First-principles data

- vacancy-ordered double perovskite cesium tellurium bromide, S at the Br position (S_Br), 1 in 24: DFT (r2SCAN) calculated widest gap near the Fermi level 2.014 eV, calculated gap between filled and empty levels 0.000 eV; vs expt.: undoped Cs2TeBr6 (Fm-3m): optical gap 2.68 eV (powder, UV-visible absorption)
- LiMnPO4·H2O (space group Pna21, orthorhombic): r2SCAN+U largest spin moment within a sphere 4.06 μB, best other order less best altermagnet -1.4 meV per magnetic atom
- ReS2O9Cl (space group P-1, triclinic): r2SCAN+rVV10 field gradient Vzz (Re) -12.8 ×10²¹ V/m², field gradient's asymmetry (Re) 0.84, quadrupole coupling size (Re) 599 MHz, highest NQR line (Re) 163 MHz, field gradient Vzz (Cl) 17.5 ×10²¹ V/m², field gradient's asymmetry (Cl) 0.19
- Ta5Sb4 (space group I4/m, tetragonal): DFT (r2SCAN) colour CIELAB (L*) 75, colour CIELAB (a*) 1, colour CIELAB (b*) 4, colour CIELAB (C*) 4
- Ta (space group Pm-3n): DFT (r2SCAN) bulk modulus 206 GPa; vs expt.: Ta (Im-3m): bulk modulus 200 GPa
- ZnAl4As4Se (space group R3m, rhombohedral): DFT (r2SCAN) electronic permittivity by r2SCAN 7.87
- ZnCoF6(01-12) (space group R-3, rhombohedral), terminated by F over 2 F: r2SCAN+U surface energy 0.4 J/m²
- Ba2CaPt2 (space group P4/mbm, tetragonal): DFT (r2SCAN) electrons per atom (filled shells, Ba 5p) 6.0, band centre from the Fermi level (filled shells, Ba 5p) -13.62 eV, electrons per atom (filled shells, Pt 5d) 9.5, band centre from the Fermi level (filled shells, Pt 5d) -2.53 eV
- C30H16Cl2CuN4O4 (space group P-1, triclinic): r2SCAN+rVV10 shifted to the HSE06 gap calculated onset above band gap 0.30 eV, onset of direct absorption at 10 per μm 2.76 eV, direct absorption at 589 nm 0.00 per μm, efficiency of an ideal solar cell 0.5 μm thick by direct absorption 10.9 %
- La6GeBi2Te3 (space group C2/m), neutral Ge-on-Te antisite (site 2 of 2), 36-atom cell, from the pure elements: optPBE-vdW (remark: doubtful: it includes the strain energy of another functional's geometry) formation energy 1.5 eV
- SrSc2IrO6 (space group P21): DFT (r2SCAN) density 6.56 g/cm³, energy above competing phases 128 meV/atom, cohesive energy 6.15 eV/atom
- MgMnCu4Ga2 (space group P4/mmm, tetragonal): DFT (r2SCAN) states at the Fermi level 0.25 per eV per atom
- VRuIr6 (space group P4/mmm, tetragonal): DFT (r2SCAN) states at the Fermi level 0.81 per eV per atom
- NaHgBiBr3Cl3 (space group P1): SOGGA mean electronic relative permittivity 3.607, long-wavelength refractive index (mean over directions) 1.899
- Na3Ca4(PO4)3(TeO3) (space group P63): DFT (r2SCAN) energy above hull 0.0 meV/atom, cohesive energy 5.30 eV/atom, density 3.34 g/cm³, formation energy with spin-orbit coupling -2.732 eV/atom
- cubic yttrium oxide, Ca-vacancy pair (Ca_Y–V_Y): PBE0 (remark: the host may rearrange around Ca_Y–v_Y(-1)) binding energy (positive if they attract) (Ca_Y(-1) + v_Y(0) → Ca_Y–v_Y(-1)) 0.35 eV
- Ga12OS11 (space group P321): HSE06+D3 magnetic moment 0.0 μB per atom
- Rb3La2SmS6 (space group C2/m, monoclinic): hybrid DFT (HSE06) (remark: 4f levels left out) calculated band gap 3.4 eV
- MgBi (space group C2/m, monoclinic): r2SCAN+rVV10 unscreened plasma energy of free electrons 6.47 eV, least unscreened plasma energy over polarisations 2.26 eV, lowest plasmon 14.44 eV, plasmonic quality −ε1/ε2 at 633 nm 0.16, sunlight absorbed by an opaque piece 40 %
- CsMnCl3·2H2O (space group Pcca, orthorhombic): r2SCAN+U and HSE06 static dielectric constant 7
- barium hexafluoroplumbate (space group R-3m, rhombohedral): DFT (r2SCAN) field gradient Vzz (F) 12.9 ×10²¹ V/m², field gradient's asymmetry (F) 0.29
- K3Na2TiF9 (space group P-3m1, trigonal): DFT (r2SCAN) electron density of states mass 32 m_e, effective density of conduction states at 300 K 4.5e+21 per cm³, distance to the next conduction band 0.00 eV, hole mass 7.2 m_e, hole density of states mass 19 m_e, effective density of valence states at 300 K 2e+21 per cm³
- TeSe2 (space group R-3m, rhombohedral), interstitial Te (Te_i), in the growth that favours it most: r2SCAN+rVV10 with HSE06 band edges (remark: further charges may be stable) formation energy with Fermi level at valence band top (charge +4) -0.35 eV, formation energy with Fermi level at valence band top (charge +3) 0.04 eV, formation energy with Fermi level at valence band top (charge +2) 0.44 eV, formation energy with Fermi level at valence band top (charge +1) 0.85 eV, formation energy with Fermi level at valence band top (charge 0) 1.25 eV
- lithium orthogermanate (space group Cmcm, orthorhombic): DFT (r2SCAN) shear modulus 53.8 GPa, Young's modulus 135 GPa, Poisson ratio 0.25, density 3.19 g/cm³, hydrostatic bulk modulus 90.6 GPa, universal anisotropy index 0.05